formula & space group & method & remark & average volume per atom [Å³ per atom] & experiment \\
\hline
AlTi$_4$C$_3$ & #194 & r²SCAN & - & 12 & - \\
MgAm$_2$B$_2$O$_6$ & #12 & r²SCAN & - & 11 & - \\
TaRb$_2$OCl$_5$ & #107 & r2SCAN+rVV10 & - & 26 & - \\
MoRh3Pt12 & P4/mmm & r²SCAN & - & 15 & - \\
gadolinium orthogallate (GdGaO$_3$) & #12 & HSE06 & - & 13 & - \\
GaAuMn$_4$C$_2$ & #187 & r²SCAN & - & 12 & - \\
BiSnAu$_2$ & #156 & r²SCAN & - & 24 & - \\
GaY$_3$S$_6$ & #146 & r²SCAN & - & 23 & - \\
SnGaCa$_2$N & #11 & r²SCAN & - & 22 & - \\
Ba3RhO6 & C2/m & HSE06 & not the ground state & 17 & - \\
Pb5MgTi2Nb2O15 & Cm & r²SCAN & - & 13 & - \\
pentafluorophenylsilver (AgC$_6$F$_5$) & #63 & PET-MAD-S 1.6+D3(BJ) (machine-learned potential) & - & 13 & volume = 13.15 Å³/atom (173 K, diffraction) \\